Simulation summary

When YSc4GaN6 (P-3m1, trigonal) is calculated with PET-OMAD-S (machine-learned potential), the wavenumber of the lowest-lying optical phonon at the Brillouin zone centre (negative if imaginary) is 81.37 1/cm, the average linear CTE at 300 K is 9.172 10⁻⁶/K, the mean Gruneisen parameter ⟨γ⟩ (300 K) is 1.868, the heat capacity at 300 K under constant pressure is 238.9 J/(mol K) and the standard entropy at 298.15 K is 222.7 J/(mol K).
We ran r²SCAN on Sr2SbI (R-3m, rhombohedral) and found that its wavenumber of the lowest-lying optical phonon at the Brillouin zone centre (negative if imaginary) is 50.50 1/cm, its average linear CTE at 300 K is 22.13 10⁻⁶/K, its linear thermal expansion coefficient perpendicular to the c axis at 300 K is 18.14 10⁻⁶/K, its linear thermal expansivity along c at 300 K is 30.12 10⁻⁶/K, its mean Gruneisen parameter ⟨γ⟩ (300 K) is 1.556 and its heat capacity at 300 K under constant pressure is 101.08 J/(mol K).
We ran PET-OMAD-S (machine-learned potential) on Al3GaP2As2 (Pmm2, orthorhombic) and found that its wavenumber of the lowest-lying optical phonon at the Brillouin zone centre (negative if imaginary) is 71.23 1/cm, its average linear CTE at 300 K is 3.790 10⁻⁶/K, its mean Gruneisen parameter ⟨γ⟩ (300 K) is 0.503, its heat capacity at 300 K under constant pressure is 174.40 J/(mol K) and its standard entropy at 298.15 K is 211.12 J/(mol K).
When Cd3ZnTe4 (P-4m2, tetragonal) is calculated with PET-OMAD-S (machine-learned potential), the wavenumber of the lowest-lying optical phonon at the Brillouin zone centre (negative if imaginary) is 34.25 1/cm, the average linear CTE at 300 K is 5.749 10⁻⁶/K, the mean Gruneisen parameter ⟨γ⟩ (300 K) is 0.585, the heat capacity at 300 K under constant pressure is 194.80 J/(mol K) and the standard entropy at 298.15 K is 366.24 J/(mol K).
We ran r²SCAN on Mo3Pb (Pm-3n, cubic) and found that its wavenumber of the lowest-lying optical phonon at the Brillouin zone centre (negative if imaginary) is 70.65 1/cm, its average linear CTE at 300 K is 7.480 10⁻⁶/K, its mean Gruneisen parameter ⟨γ⟩ (300 K) is 2.106, its heat capacity at 300 K under constant pressure is 97.60 J/(mol K) and its standard entropy at 298.15 K is 135.64 J/(mol K).
We ran r²SCAN on L12 ScIr3 and found that its wavenumber of the lowest-lying optical phonon at the Brillouin zone centre (negative if imaginary) is 122.5 1/cm, its average linear CTE at 300 K is 8.049 10⁻⁶/K, its mean Gruneisen parameter ⟨γ⟩ (300 K) is 2.397, its heat capacity at 300 K under constant pressure is 99.08 J/(mol K) and its standard entropy at 298.15 K is 143.76 J/(mol K).
We ran GGA-PBEsol on PdAg (P-6m2, hexagonal) and found that its wavenumber of the lowest-lying optical phonon at the Brillouin zone centre (negative if imaginary) is 80.95 1/cm, its average linear CTE at 300 K is 12.51 10⁻⁶/K, its linear thermal expansion coefficient perpendicular to the c axis at 300 K is 12.42 10⁻⁶/K, its linear thermal expansivity along c at 300 K is 12.69 10⁻⁶/K, its mean Gruneisen parameter ⟨γ⟩ (300 K) is 2.292 and its heat capacity at 300 K under constant pressure is 49.94 J/(mol K).
We ran PET-OMAD-S (machine-learned potential) on MoAs2 (C2/m, monoclinic) (at p = 5 GPa) and found that its wavenumber of the lowest-lying optical phonon at the Brillouin zone centre (negative if imaginary) is 145.6 1/cm, its average linear CTE at 300 K is 7.245 10⁻⁶/K, its mean Gruneisen parameter ⟨γ⟩ (300 K) is 1.508, its heat capacity at 300 K under constant pressure is 69.60 J/(mol K) and its standard entropy at 298.15 K is 84.42 J/(mol K).
We ran r²SCAN on Ba2AuO2F (R-3m) and found that its wavenumber of the lowest-lying optical phonon at the Brillouin zone centre (negative if imaginary) is 51.98 1/cm, its average linear CTE at 300 K is 16.69 10⁻⁶/K, its mean Gruneisen parameter ⟨γ⟩ (300 K) is 1.157, its heat capacity at 300 K under constant pressure is 136.80 J/(mol K) and its standard entropy at 298.15 K is 218.64 J/(mol K).
When YVB4 (P6/mmm) is calculated with PET-OMAD-S (machine-learned potential), the wavenumber of the lowest-lying optical phonon at the Brillouin zone centre (negative if imaginary) is 205.9 1/cm, the average linear CTE at 300 K is 5.105 10⁻⁶/K, the linear thermal expansion coefficient perpendicular to the c axis at 300 K is 4.733 10⁻⁶/K, the linear thermal expansivity along c at 300 K is 5.851 10⁻⁶/K, the mean Gruneisen parameter ⟨γ⟩ (300 K) is 1.095 and the heat capacity at 300 K under constant pressure is 98.22 J/(mol K).
We ran PET-OMAD-S (machine-learned potential) on AgTlTe (Pnma, orthorhombic) and found that its wavenumber of the lowest-lying optical phonon at the Brillouin zone centre (negative if imaginary) is 23.35 1/cm, its average linear CTE at 300 K is 15.66 10⁻⁶/K, its mean Gruneisen parameter ⟨γ⟩ (300 K) is 1.317, its heat capacity at 300 K under constant pressure is 75.33 J/(mol K) and its standard entropy at 298.15 K is 172.20 J/(mol K). Experimentally, it has a standard entropy of 168.8 J/(mol K) (298 K, EMF against temperature).
We ran r²SCAN on GeSnO4 (Cmmm, orthorhombic) and found that its wavenumber of the lowest-lying optical phonon at the Brillouin zone centre (negative if imaginary) is 133.1 1/cm, its average linear CTE at 300 K is 4.068 10⁻⁶/K, its mean Gruneisen parameter ⟨γ⟩ (300 K) is 0.998, its heat capacity at 300 K under constant pressure is 107.28 J/(mol K) and its standard entropy at 298.15 K is 95.22 J/(mol K).
We ran PET-OMAD-S (machine-learned potential) on V3Te (Pm-3n, cubic) and found that its wavenumber of the lowest-lying optical phonon at the Brillouin zone centre (negative if imaginary) is 129.1 1/cm, its average linear CTE at 300 K is 8.539 10⁻⁶/K, its mean Gruneisen parameter ⟨γ⟩ (300 K) is 1.794, its heat capacity at 300 K under constant pressure is 91.64 J/(mol K) and its standard entropy at 298.15 K is 102.80 J/(mol K).
We ran r²SCAN on HfSiC2 (P63mc, hexagonal) and found that its wavenumber of the lowest-lying optical phonon at the Brillouin zone centre (negative if imaginary) is 51.37 1/cm, its average linear CTE at 300 K is 3.057 10⁻⁶/K, its linear thermal expansion coefficient perpendicular to the c axis at 300 K is 5.430 10⁻⁶/K, its linear thermal expansivity along c at 300 K is -1.691 10⁻⁶/K, its mean Gruneisen parameter ⟨γ⟩ (300 K) is 0.748 and its heat capacity at 300 K under constant pressure is 67.92 J/(mol K).
When MgBeSe2 (I-42d, tetragonal) is calculated with r²SCAN, the wavenumber of the lowest-lying optical phonon at the Brillouin zone centre (negative if imaginary) is 100.4 1/cm, the average linear CTE at 300 K is 6.555 10⁻⁶/K, the mean Gruneisen parameter ⟨γ⟩ (300 K) is 0.738, the heat capacity at 300 K under constant pressure is 86.80 J/(mol K) and the standard entropy at 298.15 K is 108.20 J/(mol K).
We ran GGA-PBEsol on BaSnO3 (Cmcm, orthorhombic) and found that its wavenumber of the lowest-lying optical phonon at the Brillouin zone centre (negative if imaginary) is 74.35 1/cm, its average linear CTE at 300 K is 8.900 10⁻⁶/K, its mean Gruneisen parameter ⟨γ⟩ (300 K) is 1.439, its heat capacity at 300 K under constant pressure is 105.05 J/(mol K) and its standard entropy at 298.15 K is 117.00 J/(mol K). As measured, BaSnO3 (cubic, Pm-3m) has a linear thermal expansion coefficient of 9.3 10⁻⁶/K (ceramic, 273 to 593 K).
When TaPt (P4/nmm, tetragonal) is calculated with GGA-PBEsol, the wavenumber of the lowest-lying optical phonon at the Brillouin zone centre (negative if imaginary) is 114.0 1/cm, the average linear CTE at 300 K is 6.669 10⁻⁶/K, the mean Gruneisen parameter ⟨γ⟩ (300 K) is 2.067, the heat capacity at 300 K under constant pressure is 49.54 J/(mol K) and the standard entropy at 298.15 K is 79.08 J/(mol K).
We ran GGA-PBEsol on In4PAs2Sb (P-42m) and found that its wavenumber of the lowest-lying optical phonon at the Brillouin zone centre (negative if imaginary) is 45.70 1/cm, its average linear CTE at 300 K is 4.427 10⁻⁶/K, its mean Gruneisen parameter ⟨γ⟩ (300 K) is 0.528, its heat capacity at 300 K under constant pressure is 189.68 J/(mol K) and its standard entropy at 298.15 K is 314.16 J/(mol K).
When AgCd2GaSe4 (I-42m, tetragonal) is calculated with GGA-PBEsol, the wavenumber of the lowest-lying optical phonon at the Brillouin zone centre (negative if imaginary) is 32.75 1/cm, the average linear CTE at 300 K is 4.079 10⁻⁶/K, the mean Gruneisen parameter ⟨γ⟩ (300 K) is 0.452, the heat capacity at 300 K under constant pressure is 191.76 J/(mol K) and the standard entropy at 298.15 K is 336.56 J/(mol K).
When ZrSeTe (F-43m, cubic) is calculated with GGA-PBEsol, the wavenumber of the lowest-lying optical phonon at the Brillouin zone centre (negative if imaginary) is 57.39 1/cm, the average linear CTE at 300 K is 13.12 10⁻⁶/K, the mean Gruneisen parameter ⟨γ⟩ (300 K) is 0.946, the heat capacity at 300 K under constant pressure is 72.87 J/(mol K) and the standard entropy at 298.15 K is 118.95 J/(mol K).
We ran PET-OMAD-S (machine-learned potential) on RuPt3 (Pmmm, orthorhombic) and found that its wavenumber of the lowest-lying optical phonon at the Brillouin zone centre (negative if imaginary) is 99.95 1/cm, its average linear CTE at 300 K is 7.904 10⁻⁶/K, its mean Gruneisen parameter ⟨γ⟩ (300 K) is 2.408, its heat capacity at 300 K under constant pressure is 97.40 J/(mol K) and its standard entropy at 298.15 K is 144.80 J/(mol K).
We ran r²SCAN on In4PAs3 (P-4m2) and found that its wavenumber of the lowest-lying optical phonon at the Brillouin zone centre (negative if imaginary) is 49.96 1/cm, its average linear CTE at 300 K is 5.361 10⁻⁶/K, its mean Gruneisen parameter ⟨γ⟩ (300 K) is 0.690, its heat capacity at 300 K under constant pressure is 188.40 J/(mol K) and its standard entropy at 298.15 K is 292.96 J/(mol K).
When InGa3Al2P6 (Pmm2) is calculated with PET-OMAD-S (machine-learned potential), the wavenumber of the lowest-lying optical phonon at the Brillouin zone centre (negative if imaginary) is 58.23 1/cm, the average linear CTE at 300 K is 3.694 10⁻⁶/K, the mean Gruneisen parameter ⟨γ⟩ (300 K) is 0.501, the heat capacity at 300 K under constant pressure is 260.6 J/(mol K) and the standard entropy at 298.15 K is 320.4 J/(mol K).
We ran GGA-PBEsol on MgGa2Te4 (P-42m) and found that its wavenumber of the lowest-lying optical phonon at the Brillouin zone centre (negative if imaginary) is 50.96 1/cm, its average linear CTE at 300 K is 7.142 10⁻⁶/K, its mean Gruneisen parameter ⟨γ⟩ (300 K) is 0.521, its heat capacity at 300 K under constant pressure is 167.65 J/(mol K) and its standard entropy at 298.15 K is 294.98 J/(mol K).